First-principles data

crystal & symmetry & theory & remark & result & experiment \\
\hline
HoFe2Ge2 & I4/mmm, #139 & DFT-r2SCAN & 4f moments left out & largest site-resolved magnetic moment 2.76 Bohr magnetons; spontaneous magnetization 0.75 T; magnitude of the spin polarization at the Fermi level 4 %; energy of the lowest non-ferromagnetic order relative to the ferromagnetic state 34 meV per magnetic atom & saturation moment per atom = 1.94 μB (along c, 2 K, SQUID magnetisation at 55 kOe) \\
Li7MgMn6Se7Br7 & P3, #143 & r2SCAN+U+rVV10 & - & largest site-resolved magnetic moment 4.39 Bohr magnetons; spontaneous magnetization 0.00 T; energy of the lowest non-ferromagnetic order relative to the ferromagnetic state -44 meV per magnetic atom & - \\
Fe3Ga4 & C2/m, #12 & DFT-r2SCAN & - & largest site-resolved magnetic moment 2.54 Bohr magnetons; spontaneous magnetization 0.00 T; magnitude of the spin polarization at the Fermi level 0.00 %; energy of the lowest non-ferromagnetic order relative to the ferromagnetic state -9 meV per magnetic atom & ordered moment = 1.5 μB (base-centered monoclinic, for Fe, SQUID magnetometry), net moment = 0.643 μB/atom (at a low temperature, from the saturation magnetisation, on a single crystal) \\
Mn2PdBi2 & F-43m, #216 & r2SCAN+rVV10 & - & largest site-resolved magnetic moment 4.26 Bohr magnetons; spontaneous magnetization 0.86 T; magnitude of the spin polarization at the Fermi level 40 %; energy of the lowest non-ferromagnetic order relative to the ferromagnetic state 46 meV per magnetic atom & - \\